Computed values

Compound; Symmetry; System; Theory; Remark; Result; expt.
CsKTeSe; P3m1; +2.4% uniaxial strain along [11-20], other dimensions held; PBEsol; -; effective mass of electrons 0.29 m₀; -
tetragonal Hf3Te2; I4/mmm; dilute Cu solute; r2SCAN+rVV10; it replaces Hf; "solution energy at the solubility limit 1.36 eV; volume difference relative to the pure host -4.3 Å³ per solute atom"; -
triclinic Mo2O23P4Si4; P-1; -; r2SCAN+U; -; "distance to the convex hull 7 meV per atom; calculated density 2.89 g/cm³"; -
trigonal Ba4LiMnO12TeW; P-3m1; -; r2SCAN+U; -; "maximum local magnetic moment 4.23 μB; μ_0M_s 0.00 T; magnetic energy difference ΔE = E_other − EFM (lowest-energy other order) -8 meV per magnetic atom"; -
Nb2Sn; Cmmm; -; HSE06; -; calculated band-gap energy 0.00 eV; -
monoclinic Mg8Ni2Rh; C2/m; -; r2SCAN; metallic, and in good metals electrons carry most of the heat; "bulk/shear modulus ratio 2.50; speed of sound (longitudinal) 5.24 km s⁻¹; transverse wave speed cT 2.68 km s⁻¹; mean sound speed 3.00 km s⁻¹; θ_Debye 347 K; minimum lattice contribution to the thermal conductivity 0.89 W/mK"; -
orthorhombic BaCuFO4P; P212121; absolute temperature 600 K; r2SCAN; -; "frequency below which phonons contribute 50% of κL 44 cm^-1; frequency below which phonons contribute 90% of κL 160 cm^-1"; -
orthorhombic Se4SnSrZn; Ama2; -; r2SCAN+rVV10 and r2SCAN; -; "Fröhlich polaron coupling constant for holes 1.57; polaron binding energy for holes 37 meV; effective mass of the hole polaron 1.2 m₀; mean energy of the longitudinal polar phonons 23 meV"; -
tetragonal As4Be2GeSn; I-4; +1% (001) biaxial strain; mBEEF; -; atomic volume 21.2 A^3/atom; -
V2Rh2ZnIn; P4mm; -; optPBE-vdW; -; E_mix (ref. VRhZn and VRhIn, both P4/nmm) 35.38 meV per atom; -
tetragonal Co5Fe2Ni; I4/mmm; -; EAM (force field); -; "GH 53.71 GPa; E_Hill 145.0 GPa; elastic tensor component C11 269.4 GPa; elastic tensor component C12 66.54 GPa; elastic tensor component C13 147.5 GPa; elastic tensor component C33 186.5 GPa"; -
monoclinic B2CaO13S3; P21/m; electrons; r2SCAN with spin–orbit coupling; -; "peak relaxation-time-normalized power factor at 300 K 3.2 ×10¹⁰ W/(m K² s); peak relaxation-time-normalized power factor at 600 K 7.0 ×10¹⁰ W/(m K² s)"; -
orthorhombic Co3NiS4; Pmn21; -; r2SCAN+rVV10; -; "calculated density 4.37 g/cm³; atomisation energy per atom 4.46 eV per atom; D(EF) 0.044 per eV per atom"; -
monoclinic BeCs2SnTe4; C2/c; -; r2SCAN; -; "calculated density 4.67 g/cm³; energy relative to competing phases 9 meV per atom; atomisation energy per atom 2.96 eV per atom"; -
rock salt CaSe; -; -; BLYP; -; static relative permittivity 13.6; static permittivity 7.8
hexagonal Au3Cu2In; P-6m2; -; PBEsol; -; lowest optical phonon frequency at Γ (imaginary shown as negative) 35.77 cm^-1; -
ZnGa2SiN4; I-42m; -; PET-OMat-S (machine-learned potential); -; atomic volume 11.1 A^3/atom; -
orthorhombic BaInP(101) surface; Pnma; terminated by BaP over Ba; r2SCAN+rVV10; -; "displacement of surface barium atoms away from the middle of the slab -0.10 angstrom; displacement of surface phosphorus atoms away from the middle of the slab -0.05 angstrom"; -
marcasite FeS2; Pnnm; -; r2SCAN; -; atomic volume 13.5 A^3/atom; volume 13.61 Å³/atom (diffraction)
rhombohedral CaO8Sr2V2; R-3m; holes; r2SCAN with spin–orbit coupling; -; "Seebeck coefficient at 600 K and a carrier concentration of 1e+18 cm⁻³ 822 μV/K; Seebeck coefficient at 600 K and a carrier concentration of 1e+19 cm⁻³ 624 μV/K; Seebeck coefficient at 600 K and a carrier concentration of 1e+20 cm⁻³ 426 μV/K; Seebeck coefficient at 600 K and a carrier concentration of 1e+21 cm⁻³ 229 μV/K"; -
Cu2Au5Zn; I4/mmm; -; r2SCAN; -; average imaginary part of the interband relative permittivity (800–2500 nm) 22; -
Na2ScRuO6; P4/mmm; P4/mmm order with 33% unlike pairs; PBEsol+DMFT; -; "long-time d-shell moment in the paramagnet (maximum over sites) 0.635 μB; largest equal-time local magnetic moment of any d shell 1.746 μB; m*/m_band 1.271"; -
monoclinic CsHO4S; -; -; HSE06; -; calculated band-gap energy 7.44 eV; -
tetragonal Ba3Ca2O12SrTc2; P-4; -; MS1; doubtful: it includes the strain energy of another functional's geometry; E_form -2.50 eV per atom; -